Simulation summary

SnAgSc [P6̄m2]
functional: PBEsol
remark: doubtful
electron-phonon resistivity at 300 K: 40.7 μΩ-cm

Heusler SnPd₂Lu, shear strain of +2.25% between the [001] and [110] directions
functional: PBEsol
electron-phonon resistivity at 300 K: 43.3 μΩ-cm
expt.: unstrained SnPd2Lu (Fm-3m): resistivity = 64.4 μΩ cm (polycrystal, 300 K, ac van der Pauw four-probe)

CuPt₂Hf [I4/mmm]
functional: r2SCAN
electron-phonon resistivity at 300 K: 9.5 μΩ-cm

half-Heusler ZnNiSb
functional: r2SCAN
electron-phonon resistivity at 300 K: 7.7 μΩ-cm

Pt₃Ta [Pmmn]
functional: PBEsol + SOC
electron-phonon resistivity at 300 K: 45.0 μΩ-cm

Cu3Au-type InPt₃
functional: r2SCAN
electron-phonon resistivity at 300 K: 21.0 μΩ-cm

LaAg3In2 [Cmmm]
functional: PBEsol
electron-phonon resistivity at 300 K: 21.1 μΩ-cm

NiTa₄P [P4/mcc]
functional: PBEsol + SOC
electron-phonon resistivity at 300 K: 80.0 μΩ-cm

AlCo₄Fe₂Si [R3̄m]
functional: PBEsol
electron-phonon resistivity at 300 K: 6.1 μΩ-cm

Co₂IrTi [P4/mmm]
functional: r2SCAN
electron-phonon resistivity at 300 K: 16.2 μΩ-cm

Pd₄W [I4/m]
functional: r2SCAN
electron-phonon resistivity at 300 K: 26.0 μΩ-cm

InZnAuY [F4̄3m]
functional: r2SCAN
electron-phonon resistivity at 300 K: 15.2 μΩ-cm